Task: estimate the r2SCAN result for Ca<sub>5</sub>Pd<sub>2</sub>Ag [I4/mcm].
Answer: volume-specific absorption cross-section σ<sub>abs</sub>/V of a small sphere in H₂O (400–700 nm) 41 μm²/μm³ and volume-specific absorption cross-section σ<sub>abs</sub>/V of a small sphere in H₂O (700–1350 nm) 6.3 μm²/μm³

Q: What does r2SCAN+rVV10 give for Ga2Te3 [Imm2]?
A: The lattice vibrational free energy at 50 K is 22 meV atom⁻¹, the lattice vibrational free energy at 100 K is 15 meV atom⁻¹, the lattice vibrational free energy at 200 K is -13 meV atom⁻¹, the lattice vibrational free energy at 298 K is -51 meV atom⁻¹, the lattice vibrational free energy at 600 K is -214 meV atom⁻¹ and the lattice vibrational free energy at 1000 K is -490 meV atom⁻¹.

Q: What does r2SCAN give for SrZn<sub>2</sub>AlGe [I4mm]?
A: The volume-specific absorption cross-section σ<sub>abs</sub>/V of a small sphere in H₂O (400–700 nm) is 12 μm²/μm³ and the volume-specific absorption cross-section σ<sub>abs</sub>/V of a small sphere in H₂O (700–1350 nm) is 6.6 μm²/μm³.

Q: What does r2SCAN give for LaPdPtIn [P-6m2]?
A: The electronic DOS at the Fermi energy is 0.45 per eV per atom.

Q: What does HSE06 give for the Ba<sub>2</sub>InGaO<sub>5</sub> (011) surface [Imma] (terminated by a half-occupied layer of In, with O beneath, from the bulk band edges)?
A: The conduction band minimum below the vacuum level is 1.5 eV.

Task: estimate the PBE0 result for CsBi<sub>3</sub>Se<sub>5</sub> [Pnma].
Answer: calculated minimum vertical gap between the valence and conduction bands 2.19 eV

Q: What does r2SCAN give for BaCd<sub>2</sub>O<sub>3</sub> [Pmmn]?
A: The effective mass of electrons is 0.29 m_e.

Q: What does r2SCAN give for La<sub>2</sub>NiGe [Pnma]?
A: The average interband contribution to Im(ε) in the 800–2500 nm range is 31.

Task: estimate the PBEsol result for Ca3S2Se [P-3m1].
Answer: static dielectric constant κ 12

Q: What does r2SCAN+U give for NaLi2CeCl6 (sodium lithium cerium chloride) [No. 146]?
A: The Li–Cl nearest-neighbor distance is 2.50 Å, the Ce–Cl nearest-neighbor distance is 2.76 Å and the Na–Cl nearest-neighbor distance is 2.77 Å.

Q: What does r2SCAN give for Zr<sub>3</sub>Ni<sub>3</sub>Sb<sub>4</sub> [I-43d]?
A: The magnetic moment per atom is 0.0 μ_B/atom.

Q: What does r2SCAN give for a dilute Cu solute in FePd2Se2 [Ibam] (remark: it replaces Fe)?
A: The dissolution energy at saturation is 0.43 eV and the volume change ΔV is -0.3 Å³ per solute atom.

Q: What does r2SCAN + SOC give for LaFeNiAs<sub>2</sub> [I-4m2]?
A: The MAE per unit volume is -0.49 MJ/m³ and the MCA energy is -0.28 meV per magnetic atom.

Task: estimate the r2SCAN result for the (101) surface of SnSi9 [P21].
Answer: surface formation energy 1.3 J/m2

Task: estimate the GW (G0W0@r2SCAN) result for orthorhombic Ga2Se3 [Imm2].
Answer: calculated minimum vertical gap between the valence and conduction bands 2.06 eV, quasiparticle weight at the valence band maximum 0.77, Z factor at the conduction band edge 0.80, calculated E<sub>g</sub> (with SOC) 1.95 eV and calculated SOC-corrected minimum direct gap 2.04 eV
Experiment gives Ga2Se3 (α, sphalerite, F-43m) a smallest direct gap of 2.1 eV. Experiment gives Ga2Se3 (β, Cc) a band gap of 1.96 eV (300 K, indirect, electroabsorption).

Q: What does r2SCAN+rVV10 give for EuZn2Sb2 [P-3m1] (remark: the magnetic order is undecided)?
A: The site magnetic moment (max.) is 6.88 Bohr magnetons, the magnetization is 0.63 T, the magnitude of the spin polarisation of the Fermi-level density of states is 80 % and the energetic preference for ferromagnetism over the lowest-lying alternative ordering is 1 meV per magnetic atom.
Experiment gives it a saturation moment per atom of 1.44 μB (trigonal CaAl2Si2-type, single crystal, in a saturating field, 2 K, SQUID magnetometry).

Q: What does r2SCAN-L give for HfZr<sub>2</sub>PdNi<sub>3</sub>Sb<sub>4</sub> [Pm] (+1.6% biaxial strain in the (001) plane, other dimensions held)?
A: The density of states within about 0.4 eV of the Fermi energy is 0.479 states/eV per atom.

Q: What does r2SCAN give for TaOBr<sub>3</sub> [P2<sub>1</sub>/m]?
A: The modulus of elasticity in shear is 7 GPa and the Young's modulus is 18 GPa.

Q: What does r2SCAN give for SrMgBiH [P4/nmm]?
A: The ΔE<sub>hull</sub> is 0.0 meV atom⁻¹, the cohesive energy (E<sub>coh</sub>) is 2.76 eV per atom, the density ρ is 5.52 g/cc and the ΔE<sub>f</sub> with SOC is -0.709 eV per atom.

Q: What does r2SCAN give for Pt3TeO8 [P63mc]?
A: The m* of holes parallel to the (001) plane is 3.0 m_e and the effective hole mass along the crystallographic c axis is 0.52 m_e.

Q: What does HSE06 give for L21 Rh<sub>2</sub>CuSn?
A: The calculated bandgap energy is 0.0 eV.

Q: What does r2SCAN+rVV10 give for CsICl2 [R-3m]?
A: The I–Cl nearest-neighbor distance is 2.56 Å and the Cs–Cl nearest-neighbor distance is 3.46 Å.

Q: What does derived from the RPA on a second structure type (on r2SCAN's orbitals) give for KMgAs [P4/nmm]?
A: The absolute RPA energy difference from the half-Heusler structure is 382 meV atom⁻¹.

Q: What does r2SCAN give for MnP-type CoP?
A: The Co–P nearest-neighbor distance is 2.19 Å.